GGA-PBEsol run on Mg2Ti2Au2AgZn [P-4m2, #115] finished: C33 = 138.5 GPa, C44 = 82.49 GPa, Poisson's ratio (Voigt–Reuss–Hill average) = 0.328, polycrystalline longitudinal sound velocity = 4.430 km s⁻¹, aggregate shear-wave velocity VS = 2.242 km s⁻¹, Debye temperature from elastic constants = 293.9 K
GGA-PBEsol run on TiNiC [P-62m] finished: C33 = 437.8 GPa, C44 = 163.8 GPa, Poisson's ratio (Voigt–Reuss–Hill average) = 0.279, polycrystalline longitudinal sound velocity = 8.251 km s⁻¹, aggregate shear-wave velocity VS = 4.565 km s⁻¹, Debye temperature from elastic constants = 715.8 K
HSE run on Ti2CAs [P63/mmc, #194] finished: C33 = 336.6 GPa, C44 = 166.7 GPa, Poisson's ratio (Voigt–Reuss–Hill average) = 0.329
HISS run on Y2CuAgC [P4/mmm] finished: C33 = 184.3 GPa, C44 = 27.01 GPa, Poisson's ratio (Voigt–Reuss–Hill average) = 0.311, polycrystalline longitudinal sound velocity = 4.850 km s⁻¹, aggregate shear-wave velocity VS = 2.540 km s⁻¹, Debye temperature from elastic constants = 316.2 K
PBE0 run on Na2Ba2BiSb [P-4m2, #115] finished: C33 = 40.10 GPa, C44 = 7.75 GPa, Poisson's ratio (Voigt–Reuss–Hill average) = 0.311, polycrystalline longitudinal sound velocity = 2.869 km s⁻¹, aggregate shear-wave velocity VS = 1.504 km s⁻¹, Debye temperature from elastic constants = 143.8 K
GGA-PBEsol run on YPd2ZnGa2 [P-3m1] finished: C33 = 119.4 GPa, C44 = 34.86 GPa, unscreened plasma energy averaged over polarisation directions = 5.311 eV, ab-plane unscreened plasma frequency = 5.714 eV, intraband plasma frequency ωp (E ∥ c) = 4.394 eV, mean ρ0 × λ over crystal directions = 12.26 10⁻¹⁶ Ω m²
HSE run on BaScGa [P4/nmm, #129] finished: C33 = 51.66 GPa, C44 = 14.98 GPa, Poisson's ratio (Voigt–Reuss–Hill average) = 0.244, polycrystalline longitudinal sound velocity = 3.745 km s⁻¹, aggregate shear-wave velocity VS = 2.178 km s⁻¹, Debye temperature from elastic constants = 228.4 K
GGA-PBEsol run on Ta2V2WMn [P4mm, #99] finished: C33 = 372.9 GPa, C44 = 61.90 GPa, Poisson's ratio (Voigt–Reuss–Hill average) = 0.354, polycrystalline longitudinal sound velocity = 5.016 km s⁻¹, aggregate shear-wave velocity VS = 2.385 km s⁻¹, Debye temperature from elastic constants = 327.6 K
GGA-PBEsol run on ordered Hg0.4Zn0.6Te [I-4m2, #119] finished: C33 = 62.96 GPa, C44 = 25.68 GPa, Poisson's ratio (Voigt–Reuss–Hill average) = 0.321, polycrystalline longitudinal sound velocity = 3.271 km s⁻¹, aggregate shear-wave velocity VS = 1.681 km s⁻¹, Debye temperature from elastic constants = 179.4 K
B3LYP run on tetragonal silver gallium disulfide finished: C33 = 72.8 GPa, C44 = 30.7 GPa, C66 = 32.3 GPa [experimental value: C33 = 75.8 GPa (tetragonal, single crystal, 298 K), C44 = 24.9 GPa (average of published measurements), C66 = 30.8 GPa (chalcopyrite, Brillouin scattering)]
GGA-PBEsol run on Hf2ZrNbN4 [P4mm, #99] finished: C33 = 602.7 GPa, C44 = 113.2 GPa, Poisson's ratio (Voigt–Reuss–Hill average) = 0.263, polycrystalline longitudinal sound velocity = 6.769 km s⁻¹, aggregate shear-wave velocity VS = 3.840 km s⁻¹, Debye temperature from elastic constants = 566.7 K
GGA-PBEsol run on LaLuCN2O2 [P3m1, #156] finished: C33 = 214.0 GPa, C44 = 11.69 GPa, Poisson's ratio (Voigt–Reuss–Hill average) = 0.402, polycrystalline longitudinal sound velocity = 4.948 km s⁻¹, aggregate shear-wave velocity VS = 2.000 km s⁻¹, Debye temperature from elastic constants = 275.7 K